- LaMg₃Pd₂ (space group C2/m, no. 12): r²SCAN energy above the ground-state hull 61 meV/atom, atomisation energy per atom 3.42 eV per atom, N(EF) 0.48 per eV per atom, bare Sommerfeld coefficient 6.78 mJ/(mol K²), ρ_calc 5.33 g cm⁻³
- Pd2PtAu (space group R-3m): r²SCAN energy above the ground-state hull 38 meV/atom, atomisation energy per atom 4.36 eV per atom, N(EF) 1.12 per eV per atom, bare Sommerfeld coefficient 10.52 mJ/(mol K²), ρ_calc 16.06 g cm⁻³, heat of formation with spin-orbit effects included -0.048 eV per atom
- HfTiPdCu (space group P4mm, no. 99): r²SCAN energy above the ground-state hull 40 meV/atom, atomisation energy per atom 5.14 eV per atom, N(EF) 0.53 per eV per atom, bare Sommerfeld coefficient 5.04 mJ/(mol K²), ρ_calc 10.22 g cm⁻³, heat of formation with spin-orbit effects included -0.383 eV per atom
- AgTeSe₂ (space group Pmn2₁, no. 31): r2SCAN+rVV10 energy above the ground-state hull 60 meV/atom, atomisation energy per atom 2.78 eV per atom, N(EF) 0.26 per eV per atom, bare Sommerfeld coefficient 2.44 mJ/(mol K²), ρ_calc 6.12 g cm⁻³, heat of formation with spin-orbit effects included -0.005 eV per atom
- ZrTaCu₂Ge₄ (space group P4mm, no. 99): r²SCAN energy above the ground-state hull 2 meV/atom, atomisation energy per atom 4.96 eV per atom, N(EF) 0.17 per eV per atom, bare Sommerfeld coefficient 3.28 mJ/(mol K²), ρ_calc 9.10 g cm⁻³, heat of formation with spin-orbit effects included -0.341 eV per atom
- Ti₄Mo₃Pt (space group Pmmm, no. 47): r²SCAN energy above the ground-state hull 67 meV/atom, atomisation energy per atom 5.52 eV per atom, N(EF) 1.02 per eV per atom, bare Sommerfeld coefficient 19.20 mJ/(mol K²), ρ_calc 8.98 g cm⁻³, heat of formation with spin-orbit effects included -0.354 eV per atom
- CaMgAg₄ (space group F4̄3m, no. 216): r²SCAN energy above the ground-state hull 31 meV/atom, atomisation energy per atom 2.74 eV per atom, N(EF) 0.47 per eV per atom, bare Sommerfeld coefficient 6.66 mJ/(mol K²), ρ_calc 6.68 g cm⁻³
- Sr₂Rh₅B₂ (space group R3̄m, no. 166): r²SCAN energy above the ground-state hull 0.0 meV/atom, atomisation energy per atom 5.30 eV per atom, N(EF) 0.62 per eV per atom, bare Sommerfeld coefficient 13.14 mJ/(mol K²), ρ_calc 8.38 g cm⁻³
- Zr₂Cr₄Ni₃C₃ (space group C2/c, no. 15): r²SCAN energy above the ground-state hull 65 meV/atom, atomisation energy per atom 5.45 eV per atom, N(EF) 0.59 per eV per atom, bare Sommerfeld coefficient 16.6 mJ/(mol K²), ρ_calc 7.14 g cm⁻³
- TaMnPt₆ (space group P4/mmm, no. 123): r²SCAN energy above the ground-state hull 12 meV/atom, atomisation energy per atom 6.34 eV per atom, N(EF) 0.46 per eV per atom, bare Sommerfeld coefficient 8.64 mJ/(mol K²), ρ_calc 19.03 g cm⁻³, heat of formation with spin-orbit effects included -0.661 eV per atom
- YZrNi₄ (space group F4̄3m, no. 216): r²SCAN energy above the ground-state hull 76 meV/atom, atomisation energy per atom 5.08 eV per atom, N(EF) 0.74 per eV per atom, bare Sommerfeld coefficient 10.50 mJ/(mol K²), ρ_calc 7.98 g cm⁻³
- Mg₃HfCo₈ (space group R3m, no. 160): r²SCAN energy above the ground-state hull 12 meV/atom, atomisation energy per atom 4.18 eV per atom, N(EF) 0.85 per eV per atom, bare Sommerfeld coefficient 23.9 mJ/(mol K²), ρ_calc 7.50 g cm⁻³, heat of formation with spin-orbit effects included -0.074 eV per atom
- L12 TmPt₃: r²SCAN (remark: 4f levels left out) energy above the ground-state hull 0.0 meV/atom, N(EF) 0.72 per eV per atom, bare Sommerfeld coefficient 6.84 mJ/(mol K²), ρ_calc 18.77 g cm⁻³, heat of formation with spin-orbit effects included -1.137 eV per atom; vs observed: formation enthalpy -364.4 kJ/mol (powder, direct synthesis calorimetry)
- Nb3RhIr2 (space group P4/mmm): r²SCAN energy above the ground-state hull 21 meV/atom, atomisation energy per atom 7.04 eV per atom, N(EF) 0.78 per eV per atom, bare Sommerfeld coefficient 10.98 mJ/(mol K²), ρ_calc 13.44 g cm⁻³, heat of formation with spin-orbit effects included -0.541 eV per atom
- Y₃Mg₃RhZn₂ (space group P6̄2m, no. 189): r²SCAN energy above the ground-state hull 43 meV/atom, atomisation energy per atom 3.26 eV per atom, N(EF) 1.14 per eV per atom, bare Sommerfeld coefficient 24.12 mJ/(mol K²), ρ_calc 4.76 g cm⁻³
- AgZnTe₂ (space group I4̄2d, no. 122): r2SCAN+rVV10 energy above the ground-state hull 112 meV/atom, atomisation energy per atom 2.65 eV per atom, N(EF) 0.70 per eV per atom, bare Sommerfeld coefficient 6.60 mJ/(mol K²), ρ_calc 6.09 g cm⁻³, heat of formation with spin-orbit effects included -0.191 eV per atom
- Ho2RuB6 (space group Pbam): r²SCAN energy above the ground-state hull 0.0 meV/atom, N(EF) 0.08 per eV per atom, bare Sommerfeld coefficient 1.80 mJ/(mol K²), ρ_calc 8.68 g cm⁻³
- Y2MgMnC (space group P4/mmm): r²SCAN energy above the ground-state hull 5 meV/atom, atomisation energy per atom 4.43 eV per atom, N(EF) 0.43 per eV per atom, bare Sommerfeld coefficient 5.10 mJ/(mol K²), ρ_calc 4.40 g cm⁻³
- ScAgZnIn (space group F4̄3m, no. 216): r²SCAN energy above the ground-state hull 53 meV/atom, atomisation energy per atom 3.00 eV per atom, N(EF) 0.31 per eV per atom, bare Sommerfeld coefficient 2.96 mJ/(mol K²), ρ_calc 7.46 g cm⁻³
- MgTi4Pt5 (space group P4/mmm): r²SCAN energy above the ground-state hull 14 meV/atom, atomisation energy per atom 5.86 eV per atom, N(EF) 0.49 per eV per atom, bare Sommerfeld coefficient 11.4 mJ/(mol K²), ρ_calc 12.84 g cm⁻³, heat of formation with spin-orbit effects included -0.964 eV per atom
- Sc₂RhPd (space group P4/mmm, no. 123): r²SCAN energy above the ground-state hull 6 meV/atom, atomisation energy per atom 5.38 eV per atom, N(EF) 0.52 per eV per atom, bare Sommerfeld coefficient 4.88 mJ/(mol K²), ρ_calc 7.22 g cm⁻³
- GdNiAl (space group P6̄2m, no. 189): r²SCAN energy above the ground-state hull 6 meV/atom, atomisation energy per atom 4.63 eV per atom, N(EF) 0.62 per eV per atom, bare Sommerfeld coefficient 4.35 mJ/(mol K²), ρ_calc 7.35 g cm⁻³
- CaHf₄Ir₅ (space group P4/mmm, no. 123): r²SCAN energy above the ground-state hull 45 meV/atom, atomisation energy per atom 7.21 eV per atom, N(EF) 0.58 per eV per atom, bare Sommerfeld coefficient 13.6 mJ/(mol K²), ρ_calc 15.7 g cm⁻³, heat of formation with spin-orbit effects included -0.894 eV per atom
- LaPd6Al4 (space group P-6m2): r²SCAN energy above the ground-state hull 28 meV/atom, atomisation energy per atom 4.79 eV per atom, N(EF) 0.49 per eV per atom, bare Sommerfeld coefficient 12.6 mJ/(mol K²), ρ_calc 8.07 g cm⁻³